magnesium zinc selenide MgZn$_4$Se$_5$ [I$\bar{4}$m2], with the lattice vectors of MgZn$_4$S$_5$ / HSE06 hybrid DFT / calculated smallest valence-to-conduction band gap at the same k-point: 3.272 eV
lead platinum plutonium oxide Pb$_2$PtPuO$_6$ [C2/m] / r2SCAN shifted to the HSE06 gap / calculated E$_{onset}$ − E$_g$: 0.09 eV / direct optical absorption onset E$_{onset}$ at 10 μm⁻¹: 1.74 eV / linear absorption coefficient (direct transitions, 589 nm): 8.6 per μm / photovoltaic efficiency limit of a 0.5 μm film from direct optical transitions: 29.7 %
β-CrK$_2$O$_4$ / r2SCAN+rVV10 / length of lattice vector a: 7.587 angstrom / lattice parameter b: 5.771 angstrom / c-axis lattice parameter: 10.234 angstrom; vs experimental value: a = 7.663, b = 5.922, c = 10.388 Å (diffraction, on the paper's own axes)
niobium selenide Nb$_3$Se$_5$ [P1] / r2SCAN meta-GGA / minimum niobium–selenium bond distance d$_{min}$: 2.48 angstrom
MgCd4Se5 [R3m] / r2SCAN+rVV10 and r2SCAN / Fröhlich α (electrons): 0.447 / polaron binding energy for electrons: 12 meV / polaron effective mass m*$_p$ (electron): 0.13 m₀ / Fröhlich electron-phonon coupling parameter for holes: 1.22 / polaron binding energy for holes: 34 meV / polaron mass for holes: 1.3 m₀
cubic NbN(100) deposited on tetragonal SrHCl(001) / r2SCAN+rVV10 with HSE06 band edges (remark: this method failed a lab check: a barrier's change between two metals on one substrate) / n-type SBH: 1.24 eV / p-type SBH: 3.80 eV
zircon-type LuO$_4$V / rev-vdW-DF2 / volume: 12.9 Å³/atom; vs experimental value: volume 12.80 Å³/atom (298 K, diffraction)
CuLaO$_6$RuSr [Pc] / r2SCAN+U / average copper spin moment with its induced spin polarisation included: 1 μB / average ruthenium spin moment with its induced spin polarisation included: 3 μB
YScAg$_2$Sn$_2$ intermetallic [P3m1] / HSE06 hybrid DFT / calculated band gap in the presence of spin-orbit coupling: 0.00 eV
F$_2$H$_4$MgN$_2$Zn [P2$_1$] / HSE06 hybrid DFT / heat of formation: -1.25 eV atom⁻¹
Ca2AuGa7 [P-4m2] / r2SCAN meta-GGA / density of states at the Fermi level: 0.21 per eV per atom
CoSi contact on AlSb(001) / r2SCAN meta-GGA / areal energy density of the interface: 1.29 J/m2
Mg2Pd9Sn [P4/mmm] / r2SCAN meta-GGA / unscreened Drude plasma energy: 4.05 eV / smallest principal Drude plasma energy ħω_p: 3.59 eV / plasmonic quality factor −ε$_1$/ε$_2$ at 633 nm: 0.34 / percentage of solar radiation absorbed by an opaque slab: 34 % / daylight transmission at 10 nm thickness: 21 % / energy width ΔE of the hyperbolic window: 0.00 eV
MnO$_6$TeTl [P312] / r2SCAN meta-GGA / interband part of Im ε(ω) at a photon energy of 0.5 eV: 0.00 / interband part of Im ε(ω) at a photon energy of 0.75 eV: 0.04 / interband part of Im ε(ω) at a photon energy of 1 eV: 0.55 / interband part of Im ε(ω) at a photon energy of 1.25 eV: 2.0 / interband part of Im ε(ω) at a photon energy of 1.5 eV: 3.3 / interband part of Im ε(ω) at a photon energy of 2 eV: 4.4
ThOsH6 [R-3m], at 2 GPa / DFT (PBEsol) / lowest q = 0 optical phonon frequency ν$_{opt}$ (minus sign if imaginary): 76.87 cm⁻¹ / mean high-frequency relative permittivity: 9.872 / long-wavelength refractive index n$_∞$ averaged over polarisation directions: 3.142 / refractive index difference n$_e$ − n$_o$: 0.018
Sn3TaC [Pm-3m] / SevenNet-l3i5 (machine-learned potential) / lowest q = 0 optical phonon frequency ν$_{opt}$ (minus sign if imaginary): -96.59 cm⁻¹